Sb2Te3 [C2/m] by r2SCAN+rVV10 -> elastic constant C11 32.5 GPa, elastic constant C12 12.1 GPa, elastic constant C13 13.7 GPa, elastic constant C22 75.7 GPa, elastic constant C23 19.6 GPa, elastic constant C33 22.7 GPa
AgAlScSn [#47] by r²SCAN -> Ag–Al nearest-neighbor distance 2.98 Å, Sc–Sn nearest-neighbor distance 2.98 Å
P6/mmm AlB2(0001) on R-3 MgPdF6(01-12) by r2SCAN+rVV10 with HSE06 band edges (remark: this method failed a lab check: a barrier's change between two metals on one substrate) -> electron injection barrier 1.13 eV, hole injection barrier 3.11 eV
CaLaNiFeO6 [Pc], at 300 K by r2SCAN+U -> frequency at 50% cumulative lattice thermal conductivity 57 1/cm, frequency at 90% cumulative lattice thermal conductivity 283 1/cm
Ag(AsF6)F [Pnma], (001) surface by r2SCAN+rVV10 -> surface energy γ 0.3 J/m2
AuTi3 [#123] by r²SCAN (remark: without LO-TO splitting) -> maximum zone-center phonon frequency (no LO-TO splitting) 273 1/cm
Al15Ti8IrO40 [P1], (101) surface by r²SCAN -> surface energy γ 1.4 J/m2
B2MgO6Sr2 [#12], electron transport by r2SCAN + spin-orbit coupling -> maximum power factor divided by relaxation time at 600 K with a Seebeck coefficient magnitude of at least 100 μV/K 10 ×10¹⁰ W/(m K² s)
Cs2Ca2AsSb [P4mm], on the lattice of Cs2Sr2AsSb by SCAN+rVV10 -> hole conductivity effective mass (directional harmonic mean) 2.164 m_e
Co3Mn4Ru [#47] by r²SCAN -> absorptive part of the interband relative permittivity at 3 eV 27, absorptive part of the interband relative permittivity at 5 eV 7.4
BiRb3S3 [#198] by r2SCAN+rVV10 -> EFG Vzz (Bi) -36.5 ×10²¹ V/m², electric field gradient asymmetry η at the bismuth nucleus 0.00, magnitude of CQ(Bi) 372 MHz, highest ν_NQR(Bi) 62.0 MHz, EFG Vzz (S) 13.8 ×10²¹ V/m², electric field gradient asymmetry η at the sulfur nucleus 0.14
Ag2AsBaSb [#123], superlattice with a 2 + 2 repeat by MACE-MPA-0 (machine-learned potential) -> mean atomic volume 26 A^3/atom
Sb3Sn [#166], (0001)-oriented surface by r2SCAN+rVV10 -> surface energy γ 0.4 J/m2
AgF6Rb2Y [#14] by r²SCAN -> mean atomic volume 19 A^3/atom
ZnAl2O4 spinel [Fd-3m] by LAK -> stiffness matrix element C33 305 GPa, stiffness matrix element C44 149 GPa, stiffness matrix element C66 149 GPa [experiment: C44 = 139 GPa (spinel, single crystal, 298 K, Brillouin scattering)]
Ga2Nb2Ti [#127] by r²SCAN -> average interband ε₂ between 800 and 2500 nm 27
Cd5MgS2Te4 [#156] by HISS -> calculated minimum vertical band gap 1.428 eV, hole conductivity effective mass (directional harmonic mean) 0.352 m_e, GH 16.15 GPa, E_VRH 43.45 GPa, stiffness matrix element C11 68.37 GPa, stiffness matrix element C12 37.16 GPa
a-Al0.25Si0.125O0.625, substitutional C impurity at the O site, avg. over sites by HSE06 (remark: this method missed its lab check; a learned potential made the glass; HSE06 spreads holes too much in silica) -> vertical transition level (0 → -1) relative to the valence band maximum 5.30 eV, vertical CTL (0 → -1) depth from the CBM 0.39 eV, vertical transition level (-1 → 0) relative to the valence band maximum 0.97 eV, vertical CTL (-1 → 0) depth from the CBM 4.78 eV, vertical transition level (-1 → -2) relative to the valence band maximum 5.46 eV, vertical CTL (-1 → -2) depth from the CBM 0.28 eV
BiISe [#11] by LDA (remark: doubtful: it includes the strain energy of another functional's geometry) -> formation energy -0.6 eV atom⁻¹ [experiment: BiISe (Pnma): formation enthalpy = -103 kJ/mol (at 298 K, by electromotive force measurements)]
MgO6Pt3 [#65], holes by r2SCAN + spin-orbit coupling (remark: The undoped crystal's own electrons and holes change the coefficient by 10 μV/K or more up to 10¹⁹ per cm³ at 600 K and up to 10²⁰ at 900 K, and the second set's often at heavier doping and lower temperature too. Those values hang on the gap, and on giving electrons and holes the same relaxation time. r2SCAN usually makes a gap too narrow. HSE06 gives these bands a gap of 1.21 eV) -> Seebeck coefficient S at T = 900 K and doping concentration 1e+18 cm⁻³ 232 uV/K, Seebeck coefficient S at T = 900 K and doping concentration 1e+19 cm⁻³ 248 uV/K, Seebeck coefficient S at T = 900 K and doping concentration 1e+20 cm⁻³ 287 uV/K, Seebeck coefficient S at T = 900 K and doping concentration 1e+21 cm⁻³ 124 uV/K
F5K2RbV [#71] by r2SCAN+U shifted to the HSE06 gap -> long-wavelength refractive index 1.46, ε_inf 2.13, n at 589 nm 1.47, optical anisotropy Δn in the long-wavelength limit 0.009, birefringence Δn at 589 nm 0.011, Abbe's number 69
Ca3Cr2LaO12Ti2 [#1] by r²SCAN -> formation energy -3.2 eV atom⁻¹
Ar [Pm-3n], at 6 GPa by RS-DDH -> calculated minimum vertical band gap 13.34 eV [experiment: Ar (fcc, Fm-3m) at ambient pressure: band gap = 14.19 eV]
Ba2IrO4 [I4/mmm], +1% biaxial strain in the (110) plane by r²SCAN (remark: without LO-TO splitting) -> maximum zone-center phonon frequency (no LO-TO splitting) 546 1/cm